{"compound": "nickeline (nickel arsenide)", "method": "r2SCAN+rVV10", "near-Fermi-level density of states (DOS, window half-width ≈ 0.2 eV) [states/eV per atom]": 0.485}
{"compound": "CuAl2-type AgIn2", "system": "+1% biaxial strain in the (001) plane", "method": "AM05", "near-Fermi-level density of states (DOS, window half-width ≈ 0.2 eV) [states/eV per atom]": 0.404, "⟨σ_∥⟩ (tension positive) [GPa]": 1.134}
{"compound": "LiIrGa2", "space_group": "Fm-3m, No. 225", "system": "at 6 GPa", "method": "DFT (LDA)", "near-Fermi-level density of states (DOS, window half-width ≈ 0.2 eV) [states/eV per atom]": 0.356, "avg. Fermi velocity v_F [10⁵ m/s]": 8.572}
{"compound": "bcc molybdenum", "system": "+4.5% shear strain between [110] and [001]", "method": "RPBE", "near-Fermi-level density of states (DOS, window half-width ≈ 0.2 eV) [states/eV per atom]": 0.628, "avg. Fermi velocity v_F [10⁵ m/s]": 7.811, "direction-averaged Drude plasma frequency [eV]": 8.453, "mean ρ_0 × λ over crystal directions [10⁻¹⁶ Ω m²]": 6.118, "E_strained − E_unstrained [meV atom⁻¹]": 10.50, "shearing stress (τ) [GPa]": 4.308, "observed": "Mo (Im-3m): product of resistivity and mean free path = 6.2 10⁻¹⁶ Ω m² (film, 295 K, by Fuchs' model, Fuchs-Sondheimer fit of resistivity against thickness); unstrained Mo (Im-3m): plasma energy = 7.2 eV (295 K, Drude fit)"}
{"compound": "PdCoGe2", "space_group": "Pmn21, No. 31", "method": "rSCAN", "near-Fermi-level density of states (DOS, window half-width ≈ 0.2 eV) [states/eV per atom]": 0.345}
{"compound": "Ta2AgAl5", "space_group": "P4/mmm", "system": "on the lattice of Ta2CuAl5", "method": "r2SCAN+D3(BJ)", "near-Fermi-level density of states (DOS, window half-width ≈ 0.2 eV) [states/eV per atom]": 0.479}
{"compound": "HfZn3", "space_group": "Fm-3m, No. 225", "method": "RPBE", "near-Fermi-level density of states (DOS, window half-width ≈ 0.2 eV) [states/eV per atom]": 0.293, "avg. Fermi velocity v_F [10⁵ m/s]": 5.385}
{"compound": "NbSiC2", "space_group": "P63mc, No. 186", "method": "DFT-PBE", "near-Fermi-level density of states (DOS, window half-width ≈ 0.2 eV) [states/eV per atom]": 0.438}
{"compound": "rock-salt hafnium nitride", "system": "at 12 GPa", "method": "DFT-r2SCAN", "near-Fermi-level density of states (DOS, window half-width ≈ 0.2 eV) [states/eV per atom]": 0.282, "avg. Fermi velocity v_F [10⁵ m/s]": 11.66}
{"compound": "Cu2Sb", "space_group": "P4/nmm", "method": "DFT-r2SCAN", "near-Fermi-level density of states (DOS, window half-width ≈ 0.2 eV) [states/eV per atom]": 0.270}
{"compound": "CsCl-type nickel monoaluminide", "method": "DFT-PBEsol", "near-Fermi-level density of states (DOS, window half-width ≈ 0.2 eV) [states/eV per atom]": 0.410, "avg. Fermi velocity v_F [10⁵ m/s]": 7.079, "Voigt–Reuss–Hill shear modulus [GPa]": 79.48, "E_Hill [GPa]": 206.9, "elastic stiffness c11 [GPa]": 225.2, "elastic stiffness c12 [GPa]": 148.2, "observed": "shear modulus = 71.5 GPa (B2, 298 K), Young's modulus = 188 GPa, C11 = 204.6 GPa (single crystal), C12 = 143.2 GPa (single crystal)"}
{"compound": "TaVCN", "space_group": "P3m1, No. 156", "system": "on the lattice of TaNbCN", "method": "WC", "near-Fermi-level density of states (DOS, window half-width ≈ 0.2 eV) [states/eV per atom]": 0.865, "avg. Fermi velocity v_F [10⁵ m/s]": 2.389, "spin polarization ratio near the Fermi energy [%]": -1.73, "maximum site-projected spin moment [Bohr magnetons]": 0.662}
{"compound": "fct iron platinum", "system": "at 20 GPa", "method": "DFT-PBE", "near-Fermi-level density of states (DOS, window half-width ≈ 0.2 eV) [states/eV per atom]": 0.617, "avg. Fermi velocity v_F [10⁵ m/s]": 5.274, "spin polarization ratio near the Fermi energy [%]": -28.51, "maximum site-projected spin moment [Bohr magnetons]": 2.798, "direction-averaged Drude plasma frequency [eV]": 6.723, "free-carrier plasma energy in the ab plane [eV]": 6.971, "observed": "FePt (P4/mmm): ordered moment = 2.8 μB (for Fe, by neutron diffraction, on a bulk sample)"}
{"compound": "hcp magnesium", "method": "WC", "near-Fermi-level density of states (DOS, window half-width ≈ 0.2 eV) [states/eV per atom]": 0.418, "direction-averaged Drude plasma frequency [eV]": 7.722, "free-carrier plasma energy in the ab plane [eV]": 7.473, "ω_p ∥ c [eV]": 8.199, "mean ρ_0 × λ over crystal directions [10⁻¹⁶ Ω m²]": 9.620, "(ρλ)_ab [10⁻¹⁶ Ω m²]": 10.02}
{"compound": "yttrium monotelluride (YTe)", "space_group": "P-6m2, No. 187", "method": "PBE+SOC", "near-Fermi-level density of states (DOS, window half-width ≈ 0.2 eV) [states/eV per atom]": 1.321, "avg. Fermi velocity v_F [10⁵ m/s]": 2.718}
{"compound": "fluorite-type AuGa2(111) slab", "system": "10.5 Å film", "method": "DFT-PBEsol", "near-Fermi-level density of states (DOS, window half-width ≈ 0.2 eV) [states/eV per atom]": 0.439}